Computed values

MoCoSi (P21/m, no. 11) | r²SCAN | energy above hull: 47 meV/atom | cohesive energy: 5.39 eV/atom | states at Fermi level: 0.56 per eV per atom | unenhanced Sommerfeld coefficient: 3.96 mJ/(mol K²) | density: 8.12 g/cm³
CoNiAs (P-62m, no. 189) | PBEsol+DMFT | electronic heat capacity coefficient γ: 8.094 mJ/(mol K²)
CaTi2O5 (C2/c) | a learned potential, harmonic, at constant volume, without any electrons' part, on a structure that the potential relaxed and DFT didn't | harmonic heat capacity at 298 K by a learned potential: 148.0 J/(mol K)
glassy hafnium silicon lanthanum oxynitride (Si/(Hf+Si+La) = 0.32, La/(Hf+Si+La) = 0.16, N/(N+O) = 0.2) | r2SCAN+rVV10 (remark: a learned potential made the glass) | vibrational entropy at 300 K: 2.30 k_B per atom | zero-point energy: 77.6 meV/atom
V2MoTiN4 (P-6m2, no. 187), keeping the V2MoCrN4 lattice | PBEsol+DMFT | electronic heat capacity coefficient γ: 14.824 mJ/(mol K²)
Hf4SnC3 (P63/mmc, no. 194), element: Hf | a learned potential, harmonic, at constant volume, without any electrons' part, on a structure that the potential relaxed and DFT didn't | harmonic heat capacity at 298 K by a learned potential: 160.0 J/(mol K)
fluorite-type SrCl2 (Fm-3m, no. 225) | PBEsol | mean linear thermal expansion coefficient at 300 K: 22.84 10⁻⁶/K | mean Grüneisen parameter at 300 K: 1.817 | heat capacity at constant pressure at 300 K: 74.67 J/(mol K) | entropy at 298.15 K: 113.97 J/(mol K) [measured: linear thermal expansion coefficient = 20.8 10⁻⁶/K (273 K, constant term of fitted polynomial, slightly extrapolated to 0 °C, X-ray diffraction), heat capacity = 75.6 J/(mol K) (298.15 K, evaluated compilation), standard entropy = 117 J/(mol K) (298 K)]
Y2IrAl4Ge2 (I4/mmm, no. 139) | r²SCAN | energy above hull: 0.0 meV/atom | cohesive energy: 5.02 eV/atom | states at Fermi level: 0.21 per eV per atom | unenhanced Sommerfeld coefficient: 4.41 mJ/(mol K²) | density: 5.98 g/cm³ | formation energy with spin-orbit coupling: -0.855 eV/atom